Computed values

Formula	Symmetry	Case	experimental value	Functional	Remark	Result
cubic distrontium silicide	#225	-	Sr2Si (Pnma): volume 33.35 Å³/atom (diffraction)	r2SCAN	-	atomic volume 37.0 Å³ per atom
EuRh(PO₄)₂	#12	-	-	r2SCAN	-	magnetic polarization J 0.025 T; degree of spin polarisation at the Fermi energy -26 %
Ti₃Tl	#139	-	-	r2SCAN	-	bulk modulus 107 GPa
BaGa2As2	P21/c	-	-	r2SCAN+rVV10	-	C46 8.0 GPa
germanous oxide (GeO)	#31	-	-	r2SCAN+rVV10 and r2SCAN	-	largest squared electromechanical coupling factor for thickness-shear vibration 5.4 %; highest e31,f under substrate clamping 0.76 C/m²; maximum piezoelectric energy-harvesting figure of merit (FOM) 5.1 GPa
TiNb6Mo2	C2/m	-	-	r2SCAN	-	absorptive part of the interband relative permittivity at 0.5 eV 123; absorptive part of the interband relative permittivity at 0.75 eV 64; absorptive part of the interband relative permittivity at 1 eV 44; absorptive part of the interband relative permittivity at 1.25 eV 32; absorptive part of the interband relative permittivity at 1.5 eV 26; absorptive part of the interband relative permittivity at 2 eV 24
rocksalt calcia	#225	-	longitudinal speed of sound 8.118 km/s (rock salt, 298 K, Hill average of single-crystal constants, ultrasonic pulse), transverse speed of sound 4.812 km/s (lime, polycrystal, 298 K, 98% dense, ultrasonic interferometry), Debye temperature 671 K (300 K, from elastic constants)	PBEsol	-	longitudinal elastic wave velocity 8.04 km/s; transverse sound velocity 4.83 km/s; θD 667 K
Tl2PbGeS4	P21/c	-	-	r2SCAN+rVV10	-	effective mass mn* for electrons 4° away from the a axis 0.48 m_e; electron effective mass along b 0.57 m_e; electron m* at 4° relative to the a–b plane normal 0.91 m_e
Li₂Mg₂SbP	#99	-	-	PBEsol	-	lowest zone-centre optic mode frequency (negative when imaginary) -101.6 cm^-1
scheelite-type zirconium orthogermanate	-	-	-	r2SCAN	-	static εr 17.1
AgErS₂	#166	-	-	HSE06	-	atomic volume 21.3 Å³ per atom
MnAl₂TiO₆	#146	at 300 K	-	r2SCAN+U	-	single-grain lattice thermal conductivity κl (a axis, 100 nm grain) 6.0 W/(m K); intragranular κ_lat along the b axis (grain size 100 nm) 6.0 W/(m K); κL ∥ c (within one 100 nm grain) 5.8 W/(m K)
Nb₅WCo₄	#123	-0.75% uniaxial strain along [001]	-	HISS	-	atomic volume 14.3 Å³ per atom
FeTi(PO₄)₂	#1	-	-	r2SCAN+U	-	atomic volume 12.2 Å³ per atom
MnFeSe₂F₂	#6	-	-	rev-vdW-DF2	-	atomic volume 16.6 Å³ per atom
In₁₇BiAs₁₈	#160	-	-	PBEsol	doubtful	highest spin moment of any atom 0.029 Bohr magnetons
CeNiP	P63/mmc	-	-	r2SCAN	-	ΔEf -1.27 eV per atom
copper gallium ditelluride (CuGaTe₂)	#160	-	CuGaTe2 (I-42d): bulk modulus 51.5 GPa (from speeds of sound); CuGaTe2 (chalcopyrite, I-42d): Young's modulus 60.4 GPa (ultrasound), density 5.99 g/cm³	r2SCAN+rVV10	-	shear modulus μ 22.3 GPa; Young's modulus 58.9 GPa; Poisson coefficient 0.32; crystal density 5.96 g/cm3; K 55.4 GPa; AU 0.81
La₃N₂Se	#164	-	-	r2SCAN	-	average Bader volume of La 21.3 Å³; average Bader volume of N 17.5 Å³; average Bader volume of Se 30.2 Å³
CaSnTe₂	#123	-	-	r2SCAN+rVV10	-	energy separation between the two highest valence bands 1.69 eV
WPd₃	#194	on the lattice of WRh3	-	r2SCAN	-	calculated band gap 0.00 eV
LaScPt₂Zn	#119	-	-	HSE06	-	mean density of states in a window of roughly ±0.2 eV centred on EF 0.517 states/eV per atom
ZnMnO₃	#62	-	-	r2SCAN+U	-	ΔEf -1.73 eV per atom
Bi₃In₅S₁₂	#12	Sn on the Bi site, site 4i at 0.45 0 0.29	-	r2SCAN with HSE06 band edges	-	(-/+) charge transition level above the VBM 0.85 eV; (-/+) charge transition level below the CBM 1.24 eV
TlSrVO₄	#19	-	-	r2SCAN	-	main Raman peak position 847 cm^-1; percentage of the total Raman spectral area in the strongest line 33; Raman efficiency (strongest line) 380 ×10⁻⁹ per cm per sr; Raman efficiency summed over all modes 1200 ×10⁻⁹ per cm per sr; directionally averaged high-frequency permittivity 4.18
CaZrNi₂	#123	-	-	r2SCAN	-	main component Vzz of the EFG tensor at Ca -3.25 ×10²¹ V/m²; calcium electric field gradient (EFG) asymmetry parameter 0.00; Ca NQCC (absolute value) 3.20 MHz; highest Ca NQR frequency 0.686 MHz; main component Vzz of the EFG tensor at Zr 7.54 ×10²¹ V/m²; zirconium electric field gradient (EFG) asymmetry parameter 0.00
SrB2Cl8	C2/c	-	-	r2SCAN+rVV10	-	energy separation between the two highest valence bands 0.00 eV
YPtAl	#62	-	-	r2SCAN	-	C44 66.5 GPa; C55 17.4 GPa; C66 34.9 GPa
barium indium oxide (Ba₂In₂O₅)	#123	-	-	r2SCAN	-	ωLO,max 742 cm^-1
CaBi(AsO₄)₂	#82	-	-	r2SCAN	-	electronic DOS at the Fermi energy 0.45 per eV per atom
Sc3Ag2Zn3	P-62m	-	-	r2SCAN	-	product of resistivity and electron mean free path along the least favourable axis 26.0 ×10⁻¹⁶ Ω m²
Ni₂SbTe₃	#12	-	-	r2SCAN	-	C44 11.0 GPa; C55 10.6 GPa; C66 33.2 GPa; C15 4.9 GPa; C25 -4.6 GPa; C35 0.3 GPa